Formula, Symmetry, System, expt., Functional, Remark, Result
MnGe2Se4, "R-3m, no. 166", at T = 300 K, -, r2SCAN+rVV10, "metallic, and in good metals electrons carry most of the heat; the lattice part leaves out scattering by electrons, so may be too high", lattice thermal conductivity (a) 5.5 W/(m K); lattice thermal conductivity (b) 5.5 W/(m K); lattice thermal conductivity (c) 0.81 W/(m K)
Ba2CuAsO, P21/m, at 300 K, -, r2SCAN+rVV10, -, lattice thermal conductivity 2.3 W/(m K); isotopically pure lattice thermal conductivity 2.4 W/(m K); lattice thermal conductivity in 100 nm grains 1.6 W/(m K); lattice thermal diffusivity 1.4 mm²/s; isochoric heat capacity 1.63 MJ/(m³ K); heat capacity weighted anharmonic linewidth percent of frequency 3.2
beta-zinc diphosphide, "P21/c, no. 14", at T = 300 K, "ZnP2 (P41212): thermal conductivity 14 W/(m K) (single crystal, 300 K)", r²SCAN, -, lattice thermal conductivity (a) 18 W/(m K); lattice thermal conductivity (b) 17 W/(m K); lattice thermal conductivity (c) 20 W/(m K)
MnSc2Se2S2, Cm, at 600 K, -, r²SCAN, -, lattice thermal conductivity 1.4 W/(m K); isotopically pure lattice thermal conductivity 1.4 W/(m K); lattice thermal conductivity in 100 nm grains 1.2 W/(m K); lattice thermal diffusivity 0.74 mm²/s; isochoric heat capacity 1.88 MJ/(m³ K); heat capacity weighted anharmonic linewidth percent of frequency 5.5
Cd2(SeO3)F2, "Pnma, no. 62", at T = 300 K, -, r²SCAN, -, lattice thermal conductivity 1.9 W/(m K); isotopically pure lattice thermal conductivity 1.9 W/(m K); lattice thermal conductivity in 100 nm grains 1.4 W/(m K); lattice thermal diffusivity 0.81 mm²/s; isochoric heat capacity 2.29 MJ/(m³ K); heat capacity weighted anharmonic linewidth percent of frequency 4.0
RbFe2Se3, "Cmcm, no. 63", at T = 600 K, -, r2SCAN+rVV10, -, lattice thermal conductivity (a) 0.33 W/(m K); lattice thermal conductivity (b) 0.24 W/(m K); lattice thermal conductivity (c) 1.1 W/(m K)
MnSnSe4, "P2/m, no. 10", at T = 300 K, -, r2SCAN+rVV10, "metallic, and in good metals electrons carry most of the heat; the lattice part leaves out scattering by electrons, so may be too high", lattice thermal conductivity (a) 12 W/(m K); lattice thermal conductivity (b) 13 W/(m K); lattice thermal conductivity (c) 2.5 W/(m K)
AlSiSe3, "P-31m, no. 162", at T = 300 K, -, r2SCAN+rVV10, -, lattice thermal conductivity (a) 11 W/(m K); lattice thermal conductivity (b) 11 W/(m K); lattice thermal conductivity (c) 1.7 W/(m K)
AuSc3O6, "P-1, no. 2", at T = 600 K, -, r²SCAN, -, lattice thermal conductivity (a) 4.6 W/(m K); lattice thermal conductivity (b) 4.2 W/(m K); lattice thermal conductivity (c) 3.1 W/(m K)
CaN, "C2/m, no. 12", at T = 300 K, -, r²SCAN, -, lattice thermal conductivity (a) 4.3 W/(m K); lattice thermal conductivity (b) 9.3 W/(m K); lattice thermal conductivity (c) 6.5 W/(m K)
magnesium tantalate (MgTa2O6), "P321, no. 150", at T = 600 K, -, r²SCAN, -, lattice thermal conductivity 3.7 W/(m K); isotopically pure lattice thermal conductivity 3.7 W/(m K); lattice thermal conductivity in 100 nm grains 2.8 W/(m K); lattice thermal diffusivity 1.1 mm²/s; isochoric heat capacity 3.45 MJ/(m³ K); heat capacity weighted anharmonic linewidth percent of frequency 3.7
La3MoO6, R-3, at 300 K, -, r2SCAN+U, -, lattice thermal conductivity (a) 7.7 W/(m K); lattice thermal conductivity (b) 7.7 W/(m K); lattice thermal conductivity (c) 5.3 W/(m K)
PtBe5, "F-43m, no. 216", at T = 300 K, -, r²SCAN, -, lattice thermal conductivity 20 W/(m K); isotopically pure lattice thermal conductivity 21 W/(m K); lattice thermal conductivity in 100 nm grains 12 W/(m K); lattice thermal diffusivity 6.4 mm²/s; isochoric heat capacity 3.17 MJ/(m³ K); heat capacity weighted anharmonic linewidth percent of frequency 0.73
orthorhombic dysprosium manganite, -, at T = 600 K, -, r2SCAN+U, -, lattice thermal conductivity (a) 2.7 W/(m K); lattice thermal conductivity (b) 3.5 W/(m K); lattice thermal conductivity (c) 2.9 W/(m K)
TiSb3S8, R-3m, at 300 K, -, r2SCAN+rVV10, "metallic, and in good metals electrons carry most of the heat; the lattice part leaves out scattering by electrons, so may be too high", lattice thermal conductivity (a) 7.0 W/(m K); lattice thermal conductivity (b) 7.0 W/(m K); lattice thermal conductivity (c) 2.0 W/(m K)
Sr2HfO4, "P42/ncm, no. 138", at T = 300 K, -, r²SCAN, -, lattice thermal conductivity (a) 2.8 W/(m K); lattice thermal conductivity (b) 2.8 W/(m K); lattice thermal conductivity (c) 1.5 W/(m K)